- Ag2CdSe2 [P-3m1]: r²SCAN+rVV10 net spin moment 0.00 μB per atom
- Nb₂CBi₂ [R3̄m, #166]: r²SCAN+rVV10 ρ_calc 9.83 g/cm³, E_hull (compound itself excluded from the hull) 21 meV per atom, cohesive energy Ec 5.61 eV/atom, N(EF) 0.47 per eV per atom
- CsLi₃Zn₂Se₄ [P3̄m1, #164]: r2SCAN meta-GGA net spin moment 0.00 μB per atom
- TbW₄C₄ [I4/m, #87]: r2SCAN meta-GGA (remark: 4f moments left out) net spin moment 0.00 μB per atom
- Mn₂Ir [Cmmm, #65]: r2SCAN meta-GGA ρ_calc 12.13 g/cm³, E_hull (compound itself excluded from the hull) -21 meV per atom, cohesive energy Ec 4.95 eV/atom, N(EF) 0.26 per eV per atom
- LiBeP [P4/nmm, #129]: GGA-PBEsol unit-cell edge length a 3.584 Å, lattice constant c 5.958 Å, ρ_calc 2.037 g/cm³, average distance from each atom to its closest neighbor 2.331 Å; vs experimental value: a = 3.617, c = 6.032 Å (diffraction), density = 1.98 g/cm³ (anti-PbFCl type)
- CuAu-ordered InGaSb₂: PET-OMAD-S (machine-learned potential) bulk elastic modulus 42 GPa
- CuSe₂Cl [P2₁/c, #14]: r²SCAN+rVV10 ρ_calc 4.58 g/cm³, E_hull (compound itself excluded from the hull) -24 meV per atom, cohesive energy Ec 3.09 eV/atom
- SbSeBr [Pnma]: r²SCAN+rVV10 wavenumber of the lowest optical phonon at the Γ point 22 cm^-1, wavenumber of the highest vibrational mode at the Brillouin zone center with TO–LO splitting 225 cm^-1
- hexagonal MoP, -1.5% uniaxial strain along [11-20]: r2SCAN meta-GGA frequency of the lowest Γ-point optical mode (negative values denote imaginary frequencies) 404.4 cm^-1, EPC constant λ 0.280, electronic mean free path at T = 300 K 10.85 nm
- Ca3AsCl3 [Pm-3m], on the lattice of Ca3PCl3: PET-MAD-S 1.6 (machine-learned potential) aggregate compressional wave velocity VP 5.575 km/s, speed of sound (shear waves, polycrystal) 3.312 km/s, Debye characteristic temperature from elastic data 367.4 K
- ScYN₂ [R3m, #160]: MS2 (remark: doubtful) mh* (harmonic average over directions) 1.631 m₀